Computed values

- Ru(0001) on SrO(110) (rock salt structure): r2SCAN+rVV10 with HSE06 band edges electron barrier 1.82 eV
- amorphous W76Zr24 alloy: DFT-r2SCAN (remark: a learned potential made the glass; some cells are partly ordered) harmonic heat capacity (100 K) 0.111 J/(g K), harmonic heat capacity (150 K) 0.132 J/(g K), harmonic heat capacity (200 K) 0.141 J/(g K), harmonic heat capacity (250 K) 0.146 J/(g K), harmonic heat capacity (300 K) 0.148 J/(g K), harmonic heat capacity (400 K) 0.151 J/(g K)
- Na3Ca2TaS6 (space group No. 12): DFT-r2SCAN quadrupole coupling size (Ta) 377 MHz, highest NQR line (Ta) 79.4 MHz
- MgS (space group No. 216): HSE06+D3 calculated band gap 4.73 eV
- Ir2MnGa (space group No. 123), on the lattice of Ir2ZnGa: DFT-PBEsol lowest optical phonon at the zone centre (negative if imaginary) 101.3 cm⁻¹
- Zr4Cu3In (space group No. 123): SevenNet-0 (machine-learned potential) (remark: without LO-TO splitting) highest zone-center phonon frequency 176 cm⁻¹
- MnFe4Ga (space group No. 2): DFT-r2SCAN elastic constant (C11) 228 GPa, elastic constant (C12) 87.3 GPa, elastic constant (C13) 84.4 GPa, elastic constant (C22) 212 GPa, elastic constant (C23) 115 GPa, elastic constant (C33) 200 GPa
- La2Ru2Ga2B (space group No. 12): DFT-r2SCAN interband ε2 (0.5 eV) 50, interband ε2 (0.75 eV) 35, interband ε2 (1 eV) 24, interband ε2 (1.25 eV) 20, interband ε2 (1.5 eV) 20, interband ε2 (2 eV) 17
- Hg4P6N12S (space group No. 217): DFT-HSE06 volume 13.4 Å³ per atom
- Ni5SnP (space group No. 123): DFT-r2SCAN reflectance (450 nm) 49 %, reflectance (550 nm) 56 %, reflectance (633 nm) 60 %, reflectance (650 nm) 61 %
- BaSn3 (space group No. 194), (10-10) surface plane, Ba-terminated, with Sn beneath: DFT-r2SCAN surface energy 0.41 J/m²
- Hf2WAg (space group No. 123): DFT-PBEsol density of states within about 0.2 eV of the Fermi level 0.791 states/eV per atom, mean Fermi velocity 4.237 10⁵ m/s, shear modulus (Hill average) 53.45 GPa, Young's modulus (Hill average) 142.9 GPa, elastic constant C11 225.3 GPa, elastic constant C12 129.3 GPa
- Rb2PbCeS4 (space group No. 10): r2SCAN+rVV10 shifted to the HSE06 gap refractive index at 589 nm (nearly perpendicular to the ab plane) 2.38, refractive index at 589 nm (along b) 2.82, refractive index at 589 nm (at 6° from a) 3.11
- Sr2NiAuSn4 (space group Amm2): DFT-r2SCAN plasma frequency 4.28 eV, rms Fermi velocity 7.05 ×10⁵ m/s, resistivity times mean free path 19.5 ×10⁻¹⁶ Ω m², lowest plasma frequency 3.17 eV, highest plasma frequency 4.80 eV, resistivity times mean free path along best axis 15.2 ×10⁻¹⁶ Ω m²
- Ru7Ir3 (space group No. 187), Fe substitutional on Ru (Fe_Ru) (site 4 of 4), 4.76% Fe: DFT-PBEsol density of states within about 0.4 eV of the Fermi level 0.887 states/eV per atom, spin polarisation near the Fermi level 1.53 %, largest spin moment on one atom 1.637 μB
- V5Se2 (space group No. 139): r2SCAN+D3(BJ) volume 15.2 Å³ per atom
- SmSF (space group No. 129), at 300 K: DFT-r2SCAN frequency below which heat is carried (50%) 67 cm-1, frequency below which heat is carried (90%) 196 cm-1
- ErCu4Al8 (space group No. 139): DFT-r2SCAN electrons per atom (filled shells, Er 5d) 2.6, band centre from the Fermi level (filled shells, Er 5d) -2.88 eV, electrons per atom (filled shells, Cu 3d) 9.7, band centre from the Fermi level (filled shells, Cu 3d) -4.44 eV, electrons per atom (filled shells, Al 3p) 2.4, band centre from the Fermi level (filled shells, Al 3p) -4.49 eV
- Mg3Pt2Au (space group No. 123), -1.5% biaxial strain in the (110) plane: DFT (LDA) density of states within about 0.2 eV of the Fermi level 0.247 states/eV per atom
- Ag2TiO3 (space group No. 15): r2SCAN+U volume 13.4 Å³ per atom [experiment: volume 13.18 Å³/atom (diffraction)]
- CrPd9Ga2 (space group P4/mmm): DFT-r2SCAN formation energy -0.36 eV per atom
- α-Al2O3 (space group R-3c), Ga on Al's site next to Ti on Al's site: PBE0 (remark: some electrons of Ga_Al(-2) may be the host's own) binding energy (positive if they attract) (Ga_Al(-2) + Ti_Al(-1) → Ga_Al–Ti_Al(-3)) -0.58 eV
- Rb3RuH7 (space group No. 42): DFT-r2SCAN energy above hull 0.0 meV/atom, cohesive energy 2.58 eV/atom, density 3.57 g/cm³
- Ta2CrFe (space group Cmcm): DFT-r2SCAN quadrupole coupling size (Cr) 15.0 MHz, highest NQR line (Cr) 7.72 MHz, field gradient Vzz (Fe) 2.47 ×10²¹ V/m², field gradient's asymmetry (Fe) 0.64